DFT results

compound, symmetry, system, functional, remark, result, experimental value
Ag₂SnSe₃, Imm2, "Sn-on-Se antisite (Sn_Se), Wyckoff position 2b at (0, 0.5, 0.27), most favourable chemical potential limit for the defect", r²SCAN+rVV10 with HSE06 band edges, -, defect formation energy at the valence band maximum (q = +1) 2.23 eV; defect formation energy at the valence band maximum (q = 0) 1.84 eV; defect formation energy at the valence band maximum (q = -1) 2.45 eV; defect formation energy at the valence band maximum (q = -2) 2.93 eV, -
amorphous 48SnO₂·34ZnO·18WO₃, -, -, r²SCAN+rVV10, a learned potential made the glass, phonon heat capacity Cv(500 K) in the harmonic approximation 0.445 J/g·K; phonon heat capacity Cv(600 K) in the harmonic approximation 0.460 J/g·K, -
ZnSb2, P21/c, "temperature: 300, bands: hse06, carriers: holes, doping: 19", perturbation theory (r²SCAN), -, ε∞ used in AMSET 13.9, -
Ba₂CaO₃, C2/c, shear strain of +2.4% between the [001] and [010] directions, GGA-PBEsol, -, total (electronic + ionic) dielectric constant 23.8, -
TaCo(110), Cmcm, slab thickness = 4.2 Å, vdW-DF2, -, E_vac − EF 4.35 eV, -
CaRh3GaGe, P-6m2, -, PET-OMAD-S (machine-learned potential), -, stiffness matrix element C44 77.91 GPa; VRH Poisson's ratio 0.291; longitudinal sound speed in the polycrystalline material 5.321 km s⁻¹; polycrystalline transverse sound velocity 2.887 km s⁻¹; θD^el 374.8 K, -
Mg₂BiN, R3̄m, -, r²SCAN, -, calculated band gap Eg 0.00 eV, -
MgSc₂F₈, C2/m, -, r²SCAN, -, avg. Bader vol. (Mg) 4.5 Å^3; avg. Bader vol. (Sc) 8.1 Å^3; avg. Bader vol. (F) 13.6 Å^3, -
Y12Ni6Bi, Im-3, -, r²SCAN, -, minimum Ni–Ni interatomic distance 2.35 Å; Y–Ni nearest-neighbor distance 2.64 Å; Y–Bi nearest-neighbor distance 3.53 Å, -
Ca4IrIn, C2/c, -, r²SCAN, -, real permittivity ε′ at 633 nm -7.6; imaginary dielectric function ε2(633 nm) 12, -
ZnSnWSe₅, P3m1, -, r²SCAN+rVV10, -, calculated band gap Eg 0.00 eV, -
K₃MnSc₃Te₈, R3̄m, -, r²SCAN+rVV10, -, on-site magnetic moment m_Mn 3.94 μB, -
amorphous La₀.₅₃Zr₀.₄₇O₁.₁₅₇N₀.₃₈₆, -, -, r²SCAN, a learned potential made the glass, static dielectric constant 26.049, -
BaPd₂Al₉, P6/mmm, -, r²SCAN, -, real permittivity ε′ at 633 nm -3.4; imaginary dielectric function ε2(633 nm) 42, -
Ba₂TiSe₂S₂, I4/mmm, -, r²SCAN+rVV10, -, distance to the convex hull 0.0 meV/atom; E_coh 5.07 eV atom⁻¹; mass density 4.87 g cm⁻³, -
Ti2Mo3S10, Cm, "sheet, 1 layer", HSE06+D3(BJ), -, surface ionization potential 6.33 eV, -
Mg(NO₃)₂, Pa3̄, -, r²SCAN, -, electron band mass 31.00 m_e, -
Li2C2O4, P21/c, -, HSE06, -, calculated band gap Eg 5.34 eV, -
CsO, Cmce, "+2.25% uniaxial deformation along [010], cell otherwise fixed", GLLB-SC, -, calculated smallest valence-to-conduction band gap at the same k-point 5.105 eV, -
HfTi₂Ni₉, P4/mmm, -, r²SCAN, -, electron occupation of the 5d subshell per hafnium atom 3.3; EF-referenced center of mass of the occupied Hf 5d partial DOS -4.02 eV; electron occupation of the 3d subshell per titanium atom 2.9; EF-referenced center of mass of the occupied Ti 3d partial DOS -3.45 eV; electron occupation of the 3d subshell per nickel atom 8.8; EF-referenced center of mass of the occupied Ni 3d partial DOS -2.80 eV, -
zinc-blende InSb, F4̄3m, -, PBE+D3, without LO-TO splitting, highest-frequency Γ mode without LO–TO splitting 174 cm⁻¹, "highest zone-centre phonon = 179.6 cm⁻¹ (zincblende, 300 K, polarized micro-Raman)"
Mg6Ni, P-1, -, r²SCAN, -, Mg–Ni nearest-neighbor distance 2.64 Å, -
LaNbO4, I41/a, "interstitial La, in the growth that favours it most", r²SCAN with HSE06 band edges, -, defect formation energy at the valence band maximum (q = +3) -5.50 eV; defect formation energy at the valence band maximum (q = +2) -2.00 eV, -
NbMnP₂, Pnma, -, r²SCAN + SOC, -, m_orb(Nb) for M ∥ b -0.005 μB, -
kröhnkite-type Na₂Fe(SO₄)₂·2H₂O, -, -, r²SCAN+U, -, Vzz at the Na nucleus -1.16 ×10²¹ V/m²; EFG asymmetry parameter η at the Na site 0.41; unsigned quadrupole coupling constant (QCC) of Na 2.91 MHz; highest ν_NQR(Na) 1.50 MHz; Vzz at the Fe nucleus 20.9 ×10²¹ V/m²; EFG asymmetry parameter η at the Fe site 0.53, -
Ni₂InBi, P6̄m2, -, r²SCAN+SOC, -, density of electronic states g(E) within roughly 0.4 eV on either side of the Fermi level 0.597 states/eV per atom, -
Cs₂MnGeBr₆, Fm3̄m, -, r²SCAN+U+rVV10, -, magnetic moment per atom 0.00 μB/atom, -
C₂₁H₁₅BrO, Cc, -, r²SCAN+rVV10, -, mh* (9° from c) 40 m_e; hole effective mass at 9 degrees from the direction perpendicular to the bc plane 50 m_e, -
La₂O₂Te, I4/mmm, -, r²SCAN, -, calculated band gap Eg 2.46 eV, -
In₃Te, R3̄m, -, r²SCAN+rVV10, -, avg. Bader vol. (In) 26.7 Å^3; avg. Bader vol. (Te) 35.1 Å^3, -
Ta₅GeSi₂, I4/mcm, -, r²SCAN, -, bare Drude plasma energy 4.05 eV; minimum unscreened ħω_p over polarizations 3.99 eV; lowest bulk plasmon energy 20.95 eV; absorptance averaged over the solar spectrum in the opaque limit 43 %; VLT (10 nm film) 25 %; bandwidth of hyperbolic dispersion 0.00 eV, -
Ca₂SiS₄, Ama2, -, r²SCAN, -, pressure derivative of the band gap -53.0 meV/GPa; calculated change in band gap per unit volumetric strain 2.19 eV; calculated dE_g^dir/d ln V 0.20 eV; bulk modulus 41.3 GPa, -